According to DFT (PBEsol), tantalum phosphide (space group I4_1md, tetragonal) (at p = 8 GPa) has a volume of 15.0 Å³/atom.
At the SCAN level, rock-salt ZrC (space group Fm-3m) (at 8 GPa) shows a volume of 12.6 Å³/atom. When ZrC (Fm-3m) at ambient pressure is measured, the volume is 12.98 Å³/atom (298 K, diffraction).
At the DFT (r2SCAN) level, TiCo3 (space group I4/mmm) shows a volume of 11.8 Å³/atom. When TiCo3 (Pm-3m) is measured, the volume is 11.38 Å³/atom (diffraction).
According to r2SCAN+rVV10, lead pyrovanadate (space group C2/c, monoclinic) has a volume of 14.5 Å³/atom. As measured, Pb2V2O7 (P21/c) has a volume of 14.87 Å³/atom (diffraction).
According to DFT (PBEsol), LaNbS4 (space group C2/c) has a volume of 22.6 Å³/atom.
At the DFT (r2SCAN) level, iridium dioxide (space group P4_2/mnm, tetragonal) (at p = 1.5 GPa) shows a volume of 10.6 Å³/atom. Measurements on IrO2 (P42/mnm) at ambient pressure find a volume of 10.68 Å³/atom (diffraction).
At the r2SCAN+rVV10 level, BaCu6P2 (space group I4/mmm, tetragonal) shows a volume of 15.7 Å³/atom.
At the PET-OMAD-S+D3(BJ) (machine-learned potential) level, MgCdS2 (space group P3m1, trigonal) shows a volume of 23.0 Å³/atom.
At the optB86b-vdW level, Ag3Ga (space group P-3m1, trigonal) shows a volume of 17.0 Å³/atom.
According to DFT (PBE), SnSi5 (space group I-4m2) has a volume of 22.7 Å³/atom.
At the DFT (PBE) level, B1 niobium(IV) carbide shows a volume of 11.3 Å³/atom. Measurements on it find a volume of 11.16 Å³/atom (diffraction).
At the DFT (PBE) level, NaCrSe2 (space group R-3m) shows a volume of 21.1 Å³/atom. As measured, it has a volume of 20.50 Å³/atom (300 K, diffraction).
At the r2SCAN+rVV10 level, Sr3Cu2P2Se (space group R-3m, rhombohedral) shows a volume of 22.7 Å³/atom.
At the AM05 level, alpha-germanium monotelluride shows a volume of 26.4 Å³/atom. Experiment gives GeTe (Fm-3m) a volume of 26.81 Å³/atom (diffraction).
At the DFT (PBEsol) level, α-Ti (space group P63/mmc) (at 15 GPa) shows a volume of 15.0 Å³/atom. In experiments on Ti (P63/mmc) at ambient pressure, the volume is 17.64 Å³/atom (diffraction).
According to DFT (r2SCAN), K2AuNbO4 (space group Amm2, orthorhombic) has a volume of 16.0 Å³/atom.
According to SevenNet-0 (machine-learned potential), NaPb3 (space group P4/mmm, tetragonal) (-2.25% equibiaxial strain in (110)) has a volume of 29.7 Å³/atom. When unstrained NaPb3 (Pm-3m) is measured, the volume is 29.13 Å³/atom (diffraction).
According to r2SCAN+rVV10, RbV2OSe2 (space group P4/mmm) has a volume of 20.0 Å³/atom.
At the rev-vdW-DF2 level, KP4O6Cl (space group P6/mmm, hexagonal) shows a volume of 15.3 Å³/atom.
At the DFT (PBEsol) level, bcc tantalum metal shows a volume of 17.7 Å³/atom. As measured, Ta (Im-3m) has a volume of 18.06 Å³/atom (diffraction).
According to DFT (PBE), Zr4TaGa2C3 (space group R3m, rhombohedral) has a volume of 15.8 Å³/atom.
At the DFT (r2SCAN) level, 2H-copper indium oxide (space group P6_3/mmc, hexagonal) shows a volume of 13.7 Å³/atom. Measurements on CuInO2 (R-3m) find a volume of 13.60 Å³/atom (diffraction).
At the DFT (r2SCAN) level, LaOsSi (space group P4/nmm, tetragonal) shows a volume of 21.8 Å³/atom.
According to DFT (PBE), ReO2I2 (space group I4/mmm) has a volume of 25.0 Å³/atom.